AlCaGaSe4 (space group P4/nbm) was studied in r²SCAN+rVV10, where its shear modulus of elasticity equals 23.0 GPa, its Young's modulus equals 57.8 GPa, its Poisson's ratio (μ) equals 0.26, its mass density equals 4.34 g cm⁻³, its bulk modulus equals 38.7 GPa and its A^U equals 1.0.
Cr2Na3O6V (space group C2/m) was studied in r²SCAN+U shifted to the HSE06 gap, where its refractive index at 589 nm nearly normal to the ab plane equals 1.87, its refractive index for 589 nm light polarised at an angle of 5° to the a-axis equals 2.03 and its refractive index along the b axis at 589 nm equals 2.07.
Within r²SCAN+rVV10 with HSE06 band edges, oxygen replacing sulfur in rock-salt lead(II) sulfide (in the growth environment that most promotes this defect) is found to have an energy of defect formation with the Fermi level at the gap centre of 0.73 eV.
Within DFT (LDA), BiI6InK2 (space group R3) is found to have an atomic volume of 43.0 Å³ per atom.
CsSi(P2O7)F (space group P21) was studied in DFT-r2SCAN, where its largest electro-optic tensor element r_ij equals 1.73 pm/V, its largest EO figure of merit n³r equals 6.15 pm/V and its max. EO figure of merit n³r/ε_r (ε_r parallel to the field) equals 1.10 pm/V.
Within DFT-r2SCAN, Ni4TaZn5 (space group P4/mmm) is found to have a principal component of the electric field gradient at the tantalum site of 19.9 ×10²¹ V/m², an asymmetry parameter η of the Ta EFG tensor of 0.00, an unsigned quadrupole coupling constant (QCC) of Ta of 1527 MHz and a max. NQR freq. (Ta) of 327 MHz.
Within r²SCAN+U, alpha-MnO5Te2 is found to have a Néel transition temperature of 16 K, a MFA critical temperature T_c of 20 K, a Weiss constant θ of -12 K, a magnon bandwidth of 2.7 meV, a fastest spin-wave speed of 1.1 km/s and a spin-wave velocity along the slowest direction of 0.80 km/s.
Within DFT-r2SCAN, BaCuMnS3 (space group Cmcm) is found to have an unsigned quadrupole coupling constant (QCC) of Cu of 8.28 MHz, a max. NQR freq. (Cu) of 4.14 MHz, a principal component of the electric field gradient at the manganese site of 1.77 ×10²¹ V/m², an asymmetry parameter η of the Mn EFG tensor of 0.55, an unsigned quadrupole coupling constant (QCC) of Mn of 14.1 MHz and a max. NQR freq. (Mn) of 4.03 MHz.
Bi3LaMg3 (space group R-3) was studied in r²SCAN+rVV10 and r²SCAN, where its α_e equals 0.652, its electron polaron binding energy equals 13 meV, its hole–LO-phonon Fröhlich coupling α_h equals 0.572, its E_b (hole polaron) equals 11 meV, its m_pol (holes) equals 0.44 m0 and its average energy of the polar longitudinal-optic modes equals 20 meV.
GaZnZr (space group P-6m2) was studied in DFT-r2SCAN, where its atomic volume equals 17.1 Å³ per atom.
LaN2OTa (space group Fmmm) (ε_biax = +1% in the (100) plane) was studied in DFT-r2SCAN, where its calculated E_g^dir equals 1.097 eV. In the lab, unstrained LaN2OTa (alloy, Imma) shows a band gap of 2.0 eV (optical measurement).
GdO6SbTi (space group P312) was studied in HSE06, on the structure from r²SCAN+U, of the electrons alone, at long wavelengths, where its Δn equals 0.178 and its RI equals 2.014.